DFT results

According to DFT (r2SCAN), orthorhombic B2 Ba1 O6 Ti1 in No. 31 has a static dielectric constant κ of 12. Experimentally, B2 Ba1 O6 Ti1 (R-3) has a static permittivity of 11.5 (ceramic, at microwave frequency).
At the hybrid DFT (HSE06) level, rhombohedral ordered ScAs0.25P0.75 in No. 166 shows a calculated Eg of 0.0 eV.
At the DFT (LDA) level, rhombohedral Hf1 O6 Pb2 Ti1 in No. 160 (compare: mixture) shows a LDA equilibrium volume of 12.69 Å³/atom and a formation energy in the local density approximation of -2.708 eV/atom.
At the PBEsol, harmonic level, KAgBi2S4 in C2/m (element: Ag) shows an Ag RMS thermal displacement per Cartesian direction at 298 K from PBEsol of 0.262 Å.
According to DFT (PBE), hexagonal Al1 B1 O4 Sr1 in No. 173 has a mean atomic volume of 12 Å³/atom.
At the r²SCAN+rVV10 level, tetragonal H3 K2 Pd1 in No. 123 shows a calculated minimum direct energy gap of 1.62 eV.
At the DFT (r2SCAN) level, monoclinic nickel diphosphide in No. 14 shows a theoretical density of 4.77 g/cc, a ΔE vs. competing phases of 118 meV/atom, a cohesive energy (E_coh) of 4.13 eV/atom and a density of states at the Fermi level of 0.08 per eV per atom. When NiP2 (C2/c) is measured, the density is 4.62 g/cm³.
At the PET-OMAD-S (machine-learned potential) level, antifluorite beryllium carbide (ε_biax = +0.8% in the (001) plane) shows a strain energy of 1.492 meV/atom and an average in-plane stress (tensile positive) of 4.376 GPa.
According to DFT (PBE), tetragonal Cu2 Ge1 P1 Sb1 in No. 99 has a ΔEf of 0.1 eV/atom.
According to DFT (PBEsol), bcc sodium (2 GPa) has a near-Fermi-level density of states (DOS, window half-width ≈ 0.2 eV) of 0.414 states/eV per atom, an average electron speed at the Fermi level of 11.09 10⁵ m/s, a direction-averaged Drude plasma frequency of 6.557 eV and an orientation-averaged ρλ product of 12.34 10⁻¹⁶ Ω m². In experiments on Na (bcc, Im-3m) at ambient pressure, the plasma energy is 5.71 eV (optical).
At the DFT (PBEsol) level, Na3As-type lithium phosphide (ε_biax = +2% in the (11-20) plane) shows a me* of 0.29 m_0.
At the DFT (r2SCAN) level, cubic Hg2 Nb2 O6 Se1 in No. 227 shows a magnetic moment of 0.0 μB per atom.
At the r²SCAN+rVV10 level, rhombohedral ordered CoI0.75Br2.25 in No. 155 shows a magnetic moment of 0.0 μB per atom.
According to DFT (PBEsol), tetragonal Cu2 Ga1 In1 Te4 in No. 82 (remark: doubtful: differences from other cells or methods may come from unequal k-meshes, smearings or other settings) has an isotropically averaged linear thermal expansion coefficient (TEC) at room temperature of 7.514 ppm/K and a Gruneisen gamma at room temperature of 0.849.
According to r²SCAN+rVV10, B20 iron monosilicide (6 GPa) has a calculated Eg of 0.3 eV. As measured, FeSi (P213) at ambient pressure has a band gap of 0.04 eV (approximate, correlated semiconductor, low-temperature gap).
According to DFT (r2SCAN), rhombohedral Mg2 Ni3 P1 in No. 166 has a near-Fermi-level density of states (DOS, window half-width ≈ 0.2 eV) of 0.488 states/eV per atom, a direction-averaged Drude plasma frequency of 5.012 eV, an intraband plasma frequency ωp (E ∥ ab) of 3.643 eV, a Drude plasma frequency for light polarized along c of 6.987 eV, an orientation-averaged ρλ product of 10.50 10⁻¹⁶ Ω m² and a resistivity–mean free path product in the basal plane of 16.77 10⁻¹⁶ Ω m².
According to DFT (PBEsol), cubic cesium hexachlorogermanate in No. 225 (remark: without LO-TO splitting) has a highest Γ-point phonon frequency of 295 cm⁻¹.
At the r²SCAN+rVV10 level, orthorhombic In1 K1 Mg1 Sb2 in No. 62 shows a theoretical density of 4.32 g/cc, a ΔE vs. competing phases of 28 meV/atom and a cohesive energy (E_coh) of 2.69 eV/atom.
At the DFT (PBE) level, orthorhombic Cs3 I1 Te1 in No. 62 shows a calculated minimum direct energy gap of 1.62 eV.
At the DFT (r2SCAN) level, RbNaO2 in Pmmn shows a theoretical density of 3.58 g/cc, a ΔE vs. competing phases of 17 meV/atom and a cohesive energy (E_coh) of 3.02 eV/atom.
At the PBEsol+DMFT at 1200 K with a fixed double counting level, cubic Co2 Ge1 Mn1 in No. 225 (double counting: fixed, kelvin: 1200) shows a magnetic-ion contribution to the states at the poorer edge of the DMFT gap (0 if there is no gap or a wide band sets it) of 0.0 %.
At the DFT (r2SCAN) level, BaOs2O6 in P-31m shows a calculated minimum direct energy gap of 1.07 eV.
According to HSE06@PBE, monoclinic ordered Cd0.75Zn0.25S in No. 6 has a calculated Eg of 2.2 eV.
According to DFT (PBEsol), rhombohedral Hg1 O2 Sr1 in No. 166 has a mean atomic volume of 20 Å³/atom. In the lab, Hg1 O2 Sr1 (P3221) shows a volume of 20.14 Å³/atom (diffraction).